gallium(III) antimonide (Pbcm) / r²SCAN+rVV10 / rigidity modulus: 19 GPa / tensile modulus: 48 GPa; vs measured: GaSb (F-43m): shear modulus = 34.2 GPa (isotropic average of measured elastic constants); GaSb (cubic, F-43m): Young's modulus = 76 GPa (298 K)
RbYIn$_2$F$_6$ (R3) / SevenNet-0 (machine-learned potential) / lowest ω$_{opt}$(Γ) (< 0 if imaginary): 36.84 cm⁻¹
BaYAgSe$_2$S (Cmcm), (001) facet, half a plane of BaAgS termination above Se / r²SCAN+rVV10 / offset of occupied surface levels above the VB edge: 0.15 eV / tensile surface stress τ averaged over in-plane directions: 0.0 N/m
CrSbF$_{10}$ (P2$_1$/c) / r²SCAN+U+rVV10 / magnetization: 0.075 T
Ti$_2$VSi$_3$ (Amm2), (100) in-plane biaxial strain of +1.6% / TPSS / electronic density of states near the Fermi level (within about 0.2 eV): 0.667 states/eV per atom
Y$_3$C (Immm) / r²SCAN+rVV10 / average volume per atom: 25.8 A^3/atom
Pd$_3$S(110)/MgAl$_2$O$_4$(110) interface / r²SCAN+rVV10 (remark: this method failed a lab check: work of separation) / work of interfacial separation: 1.13 J m⁻²
RbSr(BH$_4$)$_3$ (Pna2$_1$) / r2SCAN meta-GGA / V$_{zz}$(Rb): 2.01 ×10²¹ V/m² / asymmetry parameter η of the Rb EFG tensor: 0.39 / size of the Rb NMR quadrupolar coupling C$_Q$: 6.48 MHz / highest zero-field quadrupole resonance frequency of the Rb nuclei: 3.32 MHz / V$_{zz}$(Sr): -1.31 ×10²¹ V/m² / asymmetry parameter η of the Sr EFG tensor: 0.80
amorphous Nb63Ta37 oxide / r²SCAN+rVV10 (remark: a learned potential made the glass) / harmonic specific heat at 500 K: 0.464 J/(g K) / harmonic specific heat at 600 K: 0.481 J/(g K)
ordered HfS$_{0.5}$Se$_{1.5}$ (P2/m), 2D form, 1L nanosheet / HSE06+D3 / energy of cleavage: 0.24 J m⁻²
Sc$_2$PbB$_3$ (P-6m2), ISPIN = 1 / r²SCAN+rVV10 / ρ: 6.59 g/cm3 / crystal binding energy relative to isolated atoms: 5.78 eV/atom / DOS at the Fermi level: 0.371 per eV per atom
Sr$_2$HfSnO$_6$ (Fm-3m) / r2SCAN meta-GGA / mean atoms-in-molecules (AIM) basin volume for Sr: 17.0 Å^3 / mean atoms-in-molecules (AIM) basin volume for Hf: 9.5 Å^3 / mean atoms-in-molecules (AIM) basin volume for Sn: 9.2 Å^3 / mean atoms-in-molecules (AIM) basin volume for O: 14.0 Å^3
NaYCu$_2$Sb$_2$ (P-3m1) / HSE06 hybrid DFT / computed E$_g$ (with SOC): 0.00 eV
Cu$_2$HgSiS$_4$ (Pc) / vdW-DF-cx / electron band mass: 0.16 m_0
CrWF$_6$ (R-3) / r²SCAN+U / magnetization M: 0.00 μB per atom
V$_6$RhIr (Pm-3) / r2SCAN meta-GGA / rigidity modulus: 125 GPa / tensile modulus: 321 GPa / Poisson's ratio ν: 0.28 / ρ: 9.30 g/cm3 / inverse volume compressibility: 245 GPa / universal elastic anisotropy (A$_U$): 0.26